Computed values

## glassy HfO₂–Al₂O₃ (94.2 mol% HfO₂, 5.8 mol% Al₂O₃)
r²SCAN results
remark: a learned potential made the glass
static dielectric constant: 17.1

## MoGe₂ (Fddd, no. 70)
MS2 results
remark: doubtful: it relaxed to a cell whose proportions differ from the given one's by over 8%
DOS near E_F (about ±0.2 eV): 0.392 states/eV per atom

## La5Fe2Au (I4/mcm)
r²SCAN results
largest local spin moment inside an integration sphere: 2.58 μB
avg. spin splitting (VBM − 1 eV to VBM): 0.061 eV
avg. spin splitting (CBM to CBM + 1 eV): 0.056 eV
max. current spin polarization P_max: 8 %
energy change from the most favourable altermagnetic order to the most favourable competing order: 27 meV per magnetic atom

## Sn2Pt2S3Se5 (Pm), on the lattice of Ti2Pt2S3Se5
HSE results
theoretical bandgap: 0.97 eV

## Zr₅Si₃B (P6₃/mcm, no. 193), (213̄1) slab
r²SCAN results
surface formation energy: 2.09 J/m²

## Fe₆CoNi₂Si₃ (Imm2, no. 44)
GGA-PBEsol results
magnetic moment per atom: 1.19 μB per atom

## ordered Sc₀.₄In₀.₂Al₀.₄N (R3̄m, no. 166), biaxial ε_∥ = -2.4%, (0001) plane
LDA results
theoretical smallest valence-to-conduction band gap at the same k-point: 1.373 eV

## cubic CaZrF₆ (Fm3̄m, no. 225)
PET-MAD-S 1.6 (machine-learned potential) results
lowest optical-branch frequency at the BZ center (negative for an imaginary mode): 25.21 cm⁻¹

## NbNi₄Rh (F4̄3m, no. 216), (100) slab, top layer 2 Ni, then Nb
r²SCAN results
work function Φ: 4.68 eV

## AgSnO(AsO₄) (C2/c, no. 15), substitutional manganese on the tin site
HSE results
remark: further charges may be stable
acceptor level (0/-) above E_v: 0.70 eV
acceptor level (0/-) below E_c: 1.60 eV

## zinc-blende GaN (F-43m)
r²SCAN+rVV10 results
lattice thermal conductivity along the most conductive direction at 300 K (BTE, r2SCAN): 234.01 W/(m K)

## Ba₂LaZrO₆ (C2/m, no. 12)
r²SCAN results
avg. Bader charge (Ba): 1.58 e
avg. Bader charge (La): 2.09 e
avg. Bader charge (Zr): 2.63 e
avg. Bader charge (O): -1.31 e

## PbZn3SSe3 (Pmm2), on the lattice of PbCd3SSe3
r²SCAN results
lowest optical-branch frequency at the BZ center (negative for an imaginary mode): -84.11 cm⁻¹
⟨ε_∞⟩: 6.687
n_∞ (orientational average): 2.586

## AcNiZn (P6̄m2, no. 187)
r²SCAN results
V/N: 22.7 Å³ per atom

## Ni2Se (Cmcm)
r²SCAN+rVV10 results
V/N: 15.3 Å³ per atom

## BN (0001) [P6₃/mmc] covered by TaN (100) [Fm3̄m]
r²SCAN+rVV10 results
minimum atom–atom distance between film and substrate: 2.77 angstrom
interfacial dipole shift: 0.979 eV

## Rb₃Rh₂Br₉ (P6₃/mmc, no. 194)
HSE results
theoretical direct band gap: 2.52 eV
theoretical band gap with SOC: 2.42 eV

## ordered MgGe₀.₅Si₀.₅N₂ (Pmn2₁, no. 31)
r²SCAN results
remark: signs depend on the cell's orientation
second-harmonic generation coefficient d32: 1.32 pm/V
second-harmonic generation coefficient d33: -0.69 pm/V
second-harmonic generation coefficient d31: -0.59 pm/V

## K₂SbF₅ (P2₁/c, no. 14)
HSE results
theoretical bandgap: 5.96 eV

## ordered Mg₀.₅Cd₀.₅Se (Pmc2₁, no. 26)
r²SCAN+rVV10 and r²SCAN results
electron Fröhlich coupling constant: 0.616
electron polaron stabilization energy: 19 meV
polaronic electron mass: 0.19 m_0
hole polaron coupling constant (Froehlich alpha): 1.58
h⁺ polaron binding energy: 49 meV
mean longitudinal optical phonon energy: 31 meV

## Ba3(CO3)Cl4 (Pnma)
r²SCAN results
lattice thermal conductivity along the most conductive direction at 300 K (BTE, r2SCAN): 0.81 W/(m K)

## ScCuGa (P6̄m2, no. 187)
r²SCAN results
Sc 3d projected DOS at the Fermi level (states/eV per Sc atom): 0.76
Cu 3d projected DOS at the Fermi level (states/eV per Cu atom): 0.099
Ga 4s projected DOS at the Fermi level (states/eV per Ga atom): 0.016
Ga 4p projected DOS at the Fermi level (states/eV per Ga atom): 0.29

## Hg₄Cd₅Se₄S₅ (C222, no. 21)
r²SCAN+rVV10 results
ρ_calc: 6.36 g/cm³
energy above the lowest-energy combination of other phases: 38 meV/atom
energy of cohesion: 2.50 eV atom⁻¹

## CoNbO4 (C2/m)
r²SCAN+U results
V/N: 11.8 Å³ per atom
observed: volume 11.76 Å³/atom (diffraction)

## Li2CeAcTe4 (P2/m)
r²SCAN+rVV10 shifted to the HSE06 gap results
theoretical absorption onset energy minus bandgap: 0.83 eV
lowest photon energy with direct absorption coefficient α_dir ≥ 10 μm⁻¹: 3.15 eV
absorption coefficient at 589 nm from direct transitions: 0.20 per μm
ideal solar cell efficiency η (thickness L = 0.5 μm, direct absorption): 10.9 %

## Rb₄GaBr₅ (I4, no. 79)
r²SCAN+rVV10 results
m* of holes parallel to the (001) plane: 21 m_0
m_h* (∥ c): 0.68 m_0

## HfSiO₄ (100) [I4₁/amd] covered by BAs (111)B [F4̄3m]
r²SCAN+rVV10 results
interface separation energy: 0.90 J/m²
minimum atom–atom distance between film and substrate: 1.35 angstrom
interfacial dipole shift: 1.19 eV

## glassy Al₂O₃–Y₂O₃–SiO₂ (51.4 mol% Al₂O₃, 28.8 mol% Y₂O₃, 19.8 mol% SiO₂)
HSE results
remark: a learned potential made the glass
theoretical electronic band gap taking tail states into account: 5.377 eV

## ordered AuGaSe₁.₅S₀.₅ (C2, no. 5), 300 K
r²SCAN results
median speed of heat-carrying phonons along the lowest-κ direction: 0.75 km s⁻¹
median lifetime of heat-carrying phonons along the direction of lowest thermal conductivity: 12 ps

## Cm₂Br₃ (C2/m, no. 12)
r²SCAN+rVV10 results
minimum Cm–Br interatomic distance: 2.91 angstrom

## B2NP (Pmn21)
OFR2 results
CBM effective mass: 0.64 m_0

## SrScMg2In4 (R-3m)
r²SCAN results
Fermi-level density of states: 0.42 per eV per atom